hexagonal intermetallic La2ScGa6 (space group P-6m2, #187)
functional: r²SCAN
D_calc: 6.22 g cm⁻³
formation energy with respect to competing phases: 15 meV/atom
E_coh: 3.95 eV atom⁻¹
density of states at the Fermi energy: 0.58 per eV per atom

aluminum nitride (AlN), B–Hf defect pair (B_Al–Hf_Al)
functional: r²SCAN
(+2/+1) CTL above the VBM: -0.28 eV
(+1/0) CTL above the VBM: 4.10 eV
acceptor ionization energy (0/-1): 4.48 eV

monoclinic Bi7VSb24S48 (space group Cm, #8)
functional: r²SCAN+rVV10
remark: the magnetic order is undecided
largest local moment: 1.80 Bohr magnetons
Js: 0.01 T
min(E_non-FM) − EFM: 0.0 meV per magnetic atom

V2MnRh (space group P4/mmm)
functional: r²SCAN
ħω_p (intraband, unscreened): 4.99 eV
minimum Drude plasma frequency over polarization directions: 4.83 eV
lowest plasmon energy ħω_pl: 10.56 eV
−ε′/ε″ (633 nm): 0.05
fraction of incident sunlight absorbed by an opaque specimen: 38 %
daylight transmittance of a 10 nm film: 20 %

cubic intermetallic HfPdCuZn (space group F-43m, #216)
functional: r²SCAN
real permittivity ε′ at 633 nm: -6.0
ε″(633 nm): 8.1

B2 ZrCo
functional: r²SCAN
d ln M/d ln V: 1.72
bulk modulus of elasticity: 133 GPa
measured: bulk modulus = 140 GPa (polycrystal, 296 K, ultrasonic)

monoclinic CdZn2HgSe3Te (space group Cm, #8), Cm chemical order, 67% hetero-pairs
functional: GW (G₀W₀@r²SCAN)
calculated energy gap: 1.1 eV

D019 Mn3Sn
functional: r²SCAN
mean CLTE (100 K): 11.5 ppm/K
mean CLTE (200 K): 15.5 ppm/K
mean CLTE (300 K): 16.5 ppm/K
mean CLTE (400 K): 16.8 ppm/K
mean CLTE (500 K): 17.0 ppm/K
mean CLTE (700 K): 17.1 ppm/K

monoclinic intermetallic La2PdSn2 (space group C2/m, #12)
functional: r²SCAN
volume-specific absorption cross-section σ_abs/V of a small sphere in H₂O (400–700 nm): 16 μm²/μm³
volume-specific absorption cross-section σ_abs/V of a small sphere in H₂O (700–1350 nm): 5.6 μm²/μm³

BaSrAs6 (space group Cm), electrons
functional: r²SCAN + spin-orbit coupling
remark: The undoped crystal's own electrons and holes change the coefficient by 10 μV/K or more up to 10²⁰ per cm³ at 300 K, up to 10²⁰ at 600 K and up to 10²⁰ at 900 K, and the second set's often at heavier doping and lower temperature too. Those values, of which some even have their sign reversed, hang on the overlap, and on giving electrons and holes the same relaxation time. r2SCAN can close a real gap. HSE06 gives these bands a gap of 0.03 eV
Seebeck coefficient (1e+18 cm⁻³ doping, 900 K): -11 uV/K
Seebeck coefficient (1e+19 cm⁻³ doping, 900 K): -14 uV/K
Seebeck coefficient (1e+20 cm⁻³ doping, 900 K): -38 uV/K
Seebeck coefficient (1e+21 cm⁻³ doping, 900 K): -93 uV/K

monoclinic Ba2SnO2Te2 (space group P21/m, #11)
functional: PBEsol
calculated energy gap: 1.1 eV

monoclinic potassium praseodymium bismuth sulfide (K2PrBiS4) (space group P2/m, #10)
functional: r²SCAN+rVV10
remark: 4f levels left out
convex hull distance ΔE_hull: 0.0 meV/atom
D_calc: 4.22 g cm⁻³
E_form (SOC): -1.505 eV atom⁻¹

MgHfN2 (space group I41/amd), C on N's site
functional: r²SCAN with HSE06 band edges
(+3/0) CTL above the VBM: 0.14 eV
(+3/0) CTL below the CBM: 1.64 eV
acceptor ionization energy (0/-1): 0.66 eV
(0/-1) CTL below the CBM: 1.12 eV

monoclinic yttrium zirconium tantalum nitride (YZrTaN3) (space group P21/m, #11)
functional: r²SCAN
N(EF) including spin-orbit coupling: 0.26 per eV per atom
E_coh (SOC): 6.98 eV atom⁻¹

monoclinic lanthanum hafnium niobium nitride (LaHfNbN3) (space group P21/m, #11)
functional: r²SCAN
elastic tensor component C44: 140 GPa
elastic tensor component C55: 86.2 GPa
elastic tensor component C66: 112 GPa
elastic tensor component C15: 13.3 GPa
elastic tensor component C25: -14.1 GPa
elastic tensor component C35: 4.3 GPa

tetragonal francium magnesium bismuth antimonide (FrMg4Bi2Sb) (space group P4/mmm, #123)
functional: r²SCAN + spin-orbit coupling
bandgap (r2SCAN, SOC included): 0.71 eV